First-principles data

Compound, Symmetry, experimental value, Method, Remark, Result
AgZnGaTe3, Cc, -, HSE06 hybrid DFT, -, computed minimum direct band gap 1.11 eV; computed band gap including spin-orbit coupling 0.89 eV
LaTiSe3, Pnma, -, r2SCAN meta-GGA, -, computed minimum direct band gap 0.59 eV
RbTlV2Cl8, R-3, -, r2SCAN+U+rVV10, -, computed minimum direct band gap 2.20 eV; computed band gap including spin-orbit coupling 2.16 eV
Li4MnWO6, C2, -, HSE06 hybrid DFT, -, computed minimum direct band gap 2.83 eV; computed band gap including spin-orbit coupling 2.56 eV
SrAl2Sb2O7, R32, -, GW (G0W0 from r2SCAN), -, computed minimum direct band gap 5.88 eV; Z_VBM 0.80; quasiparticle weight at the conduction band minimum 0.83; computed band gap including spin-orbit coupling 5.63 eV; computed min. direct gap (incl. SOC) 5.86 eV
CeMo3(BO3)4, R32, -, HSE06 hybrid DFT, -, computed minimum direct band gap 3.99 eV
LiSrSeCl, R-3m, -, HSE06 hybrid DFT, -, computed minimum direct band gap 4.54 eV; computed band gap including spin-orbit coupling 4.28 eV; computed min. direct gap (incl. SOC) 4.41 eV
Ca2AlGeP, P21/m, -, HSE06 hybrid DFT, -, computed minimum direct band gap 0.44 eV; computed band gap including spin-orbit coupling 0.43 eV; computed min. direct gap (incl. SOC) 0.43 eV
Cs2AgNp3S8, P1, -, HSE06 hybrid DFT, -, computed minimum direct band gap 0.90 eV
Rb2PuCl6, P63mc, -, HSE06 hybrid DFT, -, computed minimum direct band gap 2.78 eV
Rb3SmY2Se6, C2/m, -, HSE06 hybrid DFT, 4f levels left out, computed minimum direct band gap 3.21 eV
GeSe3, Cc, -, r2SCAN+rVV10, -, computed minimum direct band gap 1.35 eV
SrB4O7, Pmn21, -, optB86b-vdW, -, computed minimum direct band gap 7.67 eV
K3TlBe2F8, P-3m1, -, r2SCAN meta-GGA, -, computed minimum direct band gap 5.00 eV; computed band gap including spin-orbit coupling 4.76 eV
ZnHfWO6, P-421m, -, r2SCANh, -, computed minimum direct band gap 4.02 eV; computed band gap including spin-orbit coupling 3.93 eV; density ρ 8.38 g/cc; E_hull (compound itself excluded from the hull) 58 meV per atom
Li3TlRh2O6, C2/m, -, HSE06 hybrid DFT, -, computed minimum direct band gap 3.29 eV; computed band gap including spin-orbit coupling 2.88 eV; computed min. direct gap (incl. SOC) 3.25 eV
Cs3K3MnBr8, R-3m, -, HSE06 hybrid DFT, -, computed minimum direct band gap 4.50 eV
LaSe2, P21/c, "LaSe2 (P21/c): band gap 1.06 eV (film, optical transmission)", HSE06 hybrid DFT, -, computed minimum direct band gap 1.30 eV; computed band gap including spin-orbit coupling 0.72 eV
SeOF2, Pca21, -, r2SCAN+rVV10, -, computed minimum direct band gap 4.47 eV
Sr2MgTeO6, R-3m, -, HSE06 hybrid DFT, -, computed minimum direct band gap 5.02 eV
LiZnBO3, Cc, -, r2SCANh, -, computed minimum direct band gap 5.70 eV; density ρ 3.73 g/cc; E_hull (compound itself excluded from the hull) 12 meV per atom
Cs2RbTlF4, P2/m, -, HSE06 hybrid DFT, -, computed minimum direct band gap 5.57 eV; computed band gap including spin-orbit coupling 5.07 eV; computed min. direct gap (incl. SOC) 5.21 eV
La2Ti2O7, Cmc21, "La2Ti2O7 (monoclinic perovskite, P21): band gap 3.8 eV", HSE06 hybrid DFT, -, computed minimum direct band gap 4.61 eV; computed band gap including spin-orbit coupling 4.44 eV
Sr5TaN5, Pbcm, -, r2SCAN meta-GGA, -, computed minimum direct band gap 1.53 eV; computed band gap including spin-orbit coupling 1.51 eV
SrGe2B2O8, Pnma, -, HSE06 hybrid DFT, -, computed minimum direct band gap 5.94 eV; computed band gap including spin-orbit coupling 5.94 eV
Rb2Sn2BiSb, P3m1, -, HSE06 hybrid DFT, -, computed minimum direct band gap 0.43 eV; computed band gap including spin-orbit coupling 0.09 eV; computed min. direct gap (incl. SOC) 0.12 eV
HgIn2NpCl6, R3, -, r2SCAN+U, -, computed minimum direct band gap 1.43 eV; computed band gap including spin-orbit coupling 1.32 eV
PrTa3O9, P21/m, -, r2SCAN meta-GGA, 4f levels left out, computed minimum direct band gap 3.88 eV
Li3YBi2S6, C2/m, -, HSE06 hybrid DFT, -, computed minimum direct band gap 2.89 eV; computed band gap including spin-orbit coupling 1.98 eV; computed min. direct gap (incl. SOC) 2.36 eV
C6H3N3O2S, P21/c, -, HSE06 hybrid DFT, -, computed minimum direct band gap 3.04 eV; computed band gap including spin-orbit coupling 3.03 eV
(NS2)(AsF6), C2/m, -, HSE06 hybrid DFT, -, computed minimum direct band gap 3.33 eV; computed band gap including spin-orbit coupling 3.31 eV
La2O2Se, P-3m1, -, HSE06 hybrid DFT, -, computed minimum direct band gap 3.65 eV; computed band gap including spin-orbit coupling 3.26 eV